Calculated properties

Ga4AsP3 (P-43m); r²SCAN; dν/dP of the highest-wavenumber mode 5.3 cm-1/GPa; mode gamma of the highest-energy phonon 1.24; minimum mode Grüneisen parameter for frequencies at or above 50 cm-1 -0.9; bulk modulus B 84 GPa
Zn4B6O13 (I-43m, No. 217); r²SCAN; dν/dP of the highest-wavenumber mode 4.8 cm-1/GPa; mode gamma of the highest-energy phonon 0.89; minimum mode Grüneisen parameter for frequencies at or above 50 cm-1 -0.7; bulk modulus B 201 GPa; vs observed: bulk modulus = 196 GPa (from ultrasonic elastic constants)
perovskite CaHfS3; r²SCAN; dν/dP of the highest-wavenumber mode 4.9 cm-1/GPa; mode gamma of the highest-energy phonon 0.91; minimum mode Grüneisen parameter for frequencies at or above 50 cm-1 0.4; bulk modulus B 77 GPa
HfTi3N4 (Pm-3m); r²SCAN; dν/dP of the highest-wavenumber mode 3.8 cm-1/GPa; mode gamma of the highest-energy phonon 1.73; minimum mode Grüneisen parameter for frequencies at or above 50 cm-1 1.13; bulk modulus B 286 GPa
ordered W0.75Mo0.25S2 (P-6m2, No. 187); r2SCAN+rVV10; dν/dP of the highest-wavenumber mode 2.6 cm-1/GPa; mode gamma of the highest-energy phonon 0.23; minimum mode Grüneisen parameter for frequencies at or above 50 cm-1 0.19; bulk modulus B 41 GPa
intermetallic MoNi4 (I4/m, No. 87); r²SCAN; dν/dP of the highest-wavenumber mode 2.5 cm-1/GPa; mode gamma of the highest-energy phonon 2.42; minimum mode Grüneisen parameter for frequencies at or above 50 cm-1 1.54; bulk modulus B 248 GPa
BaSiO3 (C2/c, No. 15); r²SCAN; dν/dP of the highest-wavenumber mode 7.3 cm-1/GPa; mode gamma of the highest-energy phonon 0.44; minimum mode Grüneisen parameter for frequencies at or above 50 cm-1 -0.05; bulk modulus B 67 GPa
Ca2ZrTiGe2O10 (P-1); r²SCAN; dν/dP of the highest-wavenumber mode 5.3 cm-1/GPa; mode gamma of the highest-energy phonon 0.68; minimum mode Grüneisen parameter for frequencies at or above 50 cm-1 0.01; bulk modulus B 112 GPa